{"formula": "half-Heusler PtSbSc", "sg": "F-43m", "xc": "r2SCAN", "E(VB) − E(VB−1) [eV]": 0.00}
{"formula": "anti-K2NiF4-type As2Ca4O", "case": "biaxial ε_∥ = +0.75%, (100) plane", "xc": "HSE06", "lattice parameter c [Å]": 15.55, "density [g/cc]": 3.357, "mean nearest-neighbour distance [Å]": 2.588, "shortest bond length from O to its first coordination sphere [Å]": 2.266, "distance from O to its farthest first-shell neighbor [Å]": 2.290, "strain perpendicular to the (100) plane [%]": -0.283, "experiment": "unstrained As2Ca4O (I4/mmm): c = 15.449 Å"}
{"formula": "Nb3S6Sb2", "sg": "P63/mcm", "xc": "r2SCAN", "unscreened free-electron (Drude) plasma energy [eV]": 2.42, "minimum Drude plasma frequency over polarization directions [eV]": 2.11, "energy of the lowest plasmon mode [eV]": 20.10, "opaque-surface solar absorptance α_sol [%]": 61, "daylight transmittance of a 10 nm film [%]": 37, "spectral extent of optical hyperbolicity [eV]": 0.00}
{"formula": "a-Ge21Te11Se68 (at.%)", "xc": "r²SCAN+rVV10", "remark": "a learned potential made the glass", "harmonic phonon specific heat at 500 K [J g⁻¹ K⁻¹]": 0.295, "harmonic phonon specific heat at 600 K [J g⁻¹ K⁻¹]": 0.296}
{"formula": "OSc3Zn", "sg": "C2/m", "xc": "r2SCAN", "ρ × λ (worst axis) [×10⁻¹⁶ Ω m²]": 65.3}
{"formula": "AlSn3Ti12", "sg": "Pmmm", "xc": "r2SCAN", "saturation magnetization [T]": 0.49, "spin polarization at E_F [%]": 18}
{"formula": "GaPSr", "sg": "Cmcm", "case": "temperature: 300, grain: 20", "xc": "Boltzmann equation in the hybrid HSE06", "remark": "without scattering by electrons; metallic, and in good metals electrons carry most of the heat; the lattice part leaves out scattering by electrons, so may be too high", "average lattice thermal conductivity at 300 K from the Boltzmann transport equation (HSE06) [W/(m·K)]": 5.85, "min. principal κ_L (300 K, BTE, HSE06) [W/(m·K)]": 4.21, "highest-to-lowest directional ratio of lattice thermal conductivity κ_l at 300 K obtained by solving the BTE with HSE06": 1.59, "HSE06 mean lattice thermal conductivity κ_lat at 300 K including boundary scattering in 20 nm grains [W/(m·K)]": 2.33}
{"formula": "Ga5Ir6Sc", "sg": "Immm", "xc": "r2SCAN", "electronic density of states N(E_F) with SO coupling [per eV per atom]": 0.27}
{"formula": "Ge2Ni2PdPt", "sg": "P4mm", "xc": "r2SCAN", "remark": "metallic, and in good metals electrons carry most of the heat", "electronic part of the thermal conductivity at 300 K derived from the electrical resistivity via the W–F law [W/(m·K)]": 51, "bulk modulus divided by modulus of rigidity": 3.61, "v_l [km/s]": 4.76, "transverse sound velocity [km/s]": 2.14, "Debye sound velocity v_D [km/s]": 2.41, "Debye temperature (Θ_D) [K]": 302, "κ_L,min [W/(m·K)]": 0.89}
{"formula": "As6Ba3Ce2U", "sg": "C2/m", "xc": "HSE06", "calculated band gap [eV]": 0.00}
{"formula": "B2Co3Y", "sg": "P6/mmm", "xc": "PBEsol", "E_f [eV atom⁻¹]": -0.56}
{"formula": "SbScSe3", "sg": "R3m", "xc": "r²SCAN+rVV10", "modulus of rigidity [GPa]": 23.1, "tensile modulus [GPa]": 57.6, "Poisson ratio": 0.25, "density [g/cc]": 5.26, "modulus of hydrostatic compression [GPa]": 36.0, "A^U": 1.0}
{"formula": "CsGaMo2O8", "sg": "P-3m1", "xc": "HSE06", "calculated smallest valence-to-conduction band separation at the same k-point [eV]": 5.63, "calculated band gap including spin-orbit coupling [eV]": 5.57}
{"formula": "CdGaNO", "sg": "Pca21", "case": "In_{Ga}, sublattice concentration 1/8", "xc": "PBEsol", "substitutional energy [eV]": 1.39}
{"formula": "BiInSe2", "sg": "C2/m", "xc": "HSE06 with spin–orbit coupling", "σ/τ (no doping, third principal direction, T = 300 K) [×10¹⁸ per Ω m s]": 5.5, "σ/τ (no doping, third principal direction, T = 600 K) [×10¹⁸ per Ω m s]": 5.6, "σ/τ (no doping, third principal direction, T = 900 K) [×10¹⁸ per Ω m s]": 5.9}
{"formula": "ordered Cd0.2Zn0.8O", "sg": "Cmc21", "xc": "r2SCAN", "calculated band gap [eV]": 0.89}
{"formula": "HLaPo", "sg": "P-6m2", "case": "Zr_{La}", "xc": "DD-RSH-CAM", "(0/+) donor level above the valence band [eV]": 2.22, "(0/+) donor level below the conduction band [eV]": 0.09}
{"formula": "BrCuO2Sr2", "sg": "R-3m", "xc": "r2SCAN", "highest phonon frequency ω_max [cm-1]": 693, "highest longitudinal-optic mode frequency at the Brillouin zone centre [cm-1]": 693, "phonon band centre [cm-1]": 219, "Θ_D from the first moment of the phonon DOS [K]": 421, "largest phonon DOS gap [cm-1]": 170, "vibrational energy at 0 K [meV per atom]": 40.8}
{"formula": "CuTeSeI", "sg": "P21/c", "case": "temperature: 600, bands: hse06, carriers: holes, doping: 19", "xc": "AMSET without the carriers' screening of phonons (r²SCAN's bands fitted to HSE06's, with spin-orbit coupling)", "Seebeck coefficient calculated with AMSET at 600 K and a hole concentration of 10¹⁹ cm⁻³ [uV/K]": 545, "p-type PF_max (AMSET, 600 K) [μW/(cm K²)]": 6.8, "maximum p-type power factor along the best axis at 600 K from AMSET [μW/(cm K²)]": 8.5, "thermoelectric power factor (PF) anisotropy ratio, best/worst axis, with hole doping optimized for the best axis (AMSET, T = 600 K)": 1.8, "ZT_max (p-type, T = 600 K, κ_ph assumed)": 0.35}
{"formula": "Ag3Br2F6Os", "sg": "C2/m", "xc": "r2SCAN", "hole effective mass at 10° from the normal to the ab plane [m₀]": 1.1, "hole effective mass along the b axis [m₀]": 1.4, "effective mass of holes at 10° to the a-axis [m₀]": 3.6}
{"formula": "Y2CoPdO6", "sg": "P21/c", "case": "at 600 K", "xc": "r²SCAN+U", "phonon frequency below which 50% of the heat is carried [cm-1]": 67, "phonon frequency below which 90% of the heat is carried [cm-1]": 233}
{"formula": "Bi10Mo3O24", "sg": "C2", "case": "V_{O}, Wyckoff position 4c at (0.11, 0.76, 0.42), growth conditions giving the defect its lowest formation energy", "xc": "r²SCAN with HSE06 band edges", "remark": "further charges may be stable", "formation energy (E_F = E_g/2) [eV]": -0.01}
{"formula": "H8Li3Re", "sg": "I-42m", "xc": "r²SCAN with spin–orbit coupling", "r2SCAN band gap with spin-orbit coupling [eV]": 3.13}
{"formula": "AgFeV2O7", "sg": "P-1", "xc": "r²SCAN+U", "average on-site plus induced spin moment μ_s per Fe [μ_B]": 5}
{"formula": "At2CsFr", "sg": "P4/mmm", "xc": "optB86b-vdW", "remark": "doubtful", "hole eff. mass (directional harmonic avg.) [m₀]": 0.853}
{"formula": "Na2O6SnTe", "sg": "P21/c", "case": "at 600 kelvin", "xc": "r2SCAN", "percentage ratio of third-order to harmonic forces under classical thermal sampling": 22, "percentage of the inverse lifetime of heat-carrying phonons due to four-phonon collisions": 21, "percentage of lattice thermal conductivity from wave-like tunnelling": 23}
{"formula": "BaLaCoNbO6", "sg": "P1", "xc": "HSE06", "highest Co on-site moment magnitude within atom-centered spheres [μ_B]": 2.64}
{"formula": "CuO6ScTe", "sg": "P42nm", "xc": "r2SCAN", "dE_g/dP [meV/GPa]": 23.2, "calculated change in band gap per unit volumetric strain [eV]": -4.18, "calculated logarithmic volume derivative of the minimum direct bandgap [eV]": -4.12, "volume scaling exponent of the magnetic moment": -0.06, "modulus of hydrostatic compression [GPa]": 180}
{"formula": "spinel CdCr2S4", "xc": "revPBE+D3", "remark": "D3 may have made this false", "static k value": 12.9, "experiment": "static permittivity 9.66 (spinel, 79 K)"}
{"formula": "LiO7P2V", "sg": "P21", "xc": "r²SCAN+rVV10", "maximum local moment m_max [μ_B]": 1.53, "saturation magnetization [T]": 0.18, "energetic preference for ferromagnetism over the lowest-lying alternative ordering [meV per magnetic atom]": 1}
{"formula": "In0.3125Al0.6875As0.9375P0.0625/InP0.4375As0.5625 heterostructure, strained to InP (110)", "xc": "HSE06 with spin–orbit coupling", "conduction band offset (InP0.4375As0.5625 relative to In0.3125Al0.6875As0.9375P0.0625) [eV]": -0.620, "valence band offset (In0.3125Al0.6875As0.9375P0.0625 relative to InP0.4375As0.5625) [eV]": -0.233, "calculated band gap E_g of In0.3125Al0.6875As0.9375P0.0625 [eV]": 1.644, "calculated band gap E_g of InP0.4375As0.5625 [eV]": 0.791}
{"formula": "BaLu2O5Pd", "sg": "P4/mbm", "case": "same cell size and shape as BaLa2PdO5", "xc": "Hartree-Fock", "calculated band gap [eV]": 12.29}